tantalum aluminum carbide Ta3AlC2 in P6_3/mmc by GGA-PBE => bulk modulus 225 GPa
NaTl-type LiAl, under biaxial strain of +1% in the (001) plane by r²SCAN => resistivity at 300 K 36.9 μΩ cm [measured: unstrained LiAl (Fd-3m): resistivity 27 μΩ cm (295 K)]
plutonium chloride PuCl4 in I4_1/amd by r2SCAN+rVV10 => energy of formation -2.12 eV per atom
BaPoTeO6 in P-6c2 by HSE => calculated least direct gap 4.40 eV
Sb4Te2Se in R-3m, temperature: 300, doping: 20 by LDA => calculated band gap with spin-orbit coupling, negative for an overlap -0.07 eV
Ca-Gd-Mg compound Ca4GdMg4 in I4/mmm by GGA-PBE => volume 31.7 Å³ per atom
In3AsTe3 in R3m by r2SCAN+rVV10 => volume 33.5 Å³ per atom
InGaN2 in P-4m2 by GGA-PBEsol => shear modulus (Hill average) 73.93 GPa, Young's modulus (Hill average) 191.9 GPa, elastic constant C11 282.4 GPa, elastic constant C12 60.35 GPa, elastic constant C13 130.2 GPa
PaPtGa in Pnma by r²SCAN => density 14.00 g/cm³, energy above competing phases 6 meV/atom, cohesive energy 5.88 eV/atom, states at Fermi level 0.43 per eV per atom
Y-Ni-Zn compound YNi3Zn2 in P6/mmm by r2SCAN+rVV10 => density 7.71 g/cm³, cohesive energy 4.11 eV/atom, states at Fermi level 0.508 per eV per atom
sodium thallium gallium fluoride NaTl2GaF6 in P2_1 by r²SCAN => volume 16.0 Å³ per atom
KTh2Se6 in I4/mmm by r2SCAN+rVV10 => width of the hyperbolic range of photon energy 0.75 eV, chroma C* 21, lightness L* 65, redness a* 3, yellowness b* 21, least plasma energy over polarisations 0.08 eV
CdZrBi2 in R-3m by PET-OMat-S (machine-learned potential) => energy of formation -0.05 eV per atom
Ge2Si in I4_1/amd by GFN1-xTB (tight binding) => volume 23.6 Å³ per atom
zirconium oxide ZrO2 in Pca2_1 by DD-r2SCANH with spin-orbit coupling => excess of the least direct gap over the band gap by DD-r2SCANH 0.13 eV
LuOBr in Pmmn by r2SCAN+D4 => density 6.58 g/cm³, energy above competing phases 41 meV/atom
KNaSiF6 in P42/mmc by GGA-PBE => density 2.54 g/cm³, energy above competing phases 25 meV/atom, cohesive energy 4.59 eV/atom
La2GeBr2 in R-3m, sheet, 1 layer by PET-OMAD-S+D3(BJ) (machine-learned potential) => cleavage energy 0.38 J/m²
Ge2P2Se6 in R-3 by r2SCAN+rVV10 => volume 25.0 Å³ per atom
ceria (CeO2) in Fm-3m, at 2.5 GPa by r²SCAN => calculated band gap 2.22 eV [measured: CeO2 (cubic, Fm-3m) at ambient pressure: band gap 3.2 eV]
chalcopyrite CuGaSe2 in I-42d, (110) surface, 13.8 Å film by GGA-PBEsol => surface ionization energy 5.07 eV
Zr-Ir compound Zr3Ir in I-42m by r²SCAN => largest atomic moment 0.14 μB, magnetisation 0.03 T, size of the spin polarisation at Fermi level 8 %, lead of parallel spins over the best other order 6 meV per magnetic atom
ReO3-type UO3 by r2SCAN+rVV10 => energy of formation -3.20 eV per atom [measured: formation enthalpy -1209 kJ/mol (δ, 298.15 K)]
sodium yttrium sulfide NaYS2 in R-3m by HSE => calculated band gap 3.24 eV [measured: NaYS2 (R-3m): optical gap 4.01 eV (at room temperature, from photoluminescence excitation spectra, on an Eu-doped single crystal)]